DFT results

As2 Ga1 Sc6 (P-62m, no. 189) was studied in DFT (r2SCAN), where its Curie point equals 690 K, its magnetic transition temperature (MFA) equals 1010 K, its Curie-Weiss temperature θCW equals 980 K and its magnon energy bandwidth equals 1060 meV.
Ag1 Pd2 Pt1 (R3m, no. 160) was studied in DFT (r2SCAN), where its Curie point equals 102 K, its magnetic transition temperature (MFA) equals 154 K, its Curie-Weiss temperature θCW equals 154 K and its magnon energy bandwidth equals 491 meV.
Hf1 O9 V3 (Cc, no. 9) was studied in r2SCAN+U, where its Curie point equals 4.2 K, its magnetic transition temperature (MFA) equals 6.9 K, its Curie-Weiss temperature θCW equals 6.9 K, its magnon energy bandwidth equals 6.7 meV, its spin-wave exchange stiffness D equals 15 meV Å² and its exchange stiffness A equals 0.03 pJ/m.
Fe2 Sc1 Si2 (I4/mmm, no. 139) was studied in DFT (r2SCAN), where its Curie point equals 975 K, its magnetic transition temperature (MFA) equals 1650 K, its Curie-Weiss temperature θCW equals 1650 K and its magnon energy bandwidth equals 793 meV.
Within DFT (r2SCAN), V5MoRu4 (P4/mmm) is found to have a Curie point of 299 K, a magnetic transition temperature (MFA) of 369 K, a Curie-Weiss temperature θCW of 369 K and a magnon energy bandwidth of 489 meV.
Within DFT (r2SCAN), Ba3 O7 Ru2 (Cmmm, no. 65) is found to have a Curie point of 231 K, a magnetic transition temperature (MFA) of 627 K, a Curie-Weiss temperature θCW of 627 K and a magnon energy bandwidth of 431 meV.
Ga1 Y1 Zr1 (I4/mmm, no. 139) was studied in DFT (r2SCAN), where its Curie point equals 40 K, its magnetic transition temperature (MFA) equals 49 K, its Curie-Weiss temperature θCW equals 27 K and its magnon energy bandwidth equals 209 meV.
When Ca2Mn3O8 (C2/m) is measured, the Curie-Weiss temperature is -150.5 K (by magnetic susceptibility, on a polycrystal). Within r2SCAN+U, Ca2Mn3O8 (C2/m) is found to have a Curie point of 13 K, a magnetic transition temperature (MFA) of 32 K, a Curie-Weiss temperature θCW of 32 K, a magnon energy bandwidth of 13 meV, a spin-wave exchange stiffness D of 4.4 meV Å² and an exchange stiffness A of 0.10 pJ/m.
Mo1 Ru5 V6 (Cmmm, no. 65) was studied in DFT (r2SCAN), where its Curie point equals 253 K, its magnetic transition temperature (MFA) equals 280 K, its Curie-Weiss temperature θCW equals 280 K and its magnon energy bandwidth equals 463 meV.